Computed values

At the r²SCAN+rVV10 level, Ca3BiN [P63/mmc] shows an average volume per atom of 24.5 A^3/atom. In the lab, Ca3BiN (Pm-3m) shows a volume of 23.36 Å³/atom (diffraction).
At the r²SCAN+rVV10 level, SrHfO3 (001) [Pnma] covered by In (101) [I4/mmm] (remark: this method failed a lab check: work of separation) shows a work per unit area to separate the interface into two free surfaces of 0.744 J/m2.
According to DFT-HSE06, monoclinic Ti2Al3 [C2/m, #12] has a lowest zone-centre optic mode frequency (negative when imaginary) of 205.4 cm^-1.
According to DFT-r2SCAN, Pd6AlSn [P4/mmm] has an average Bader volume per Pd atom of 16.6 Å³, an average Bader volume per Al atom of 7.4 Å³ and an average Bader volume per Sn atom of 15.4 Å³.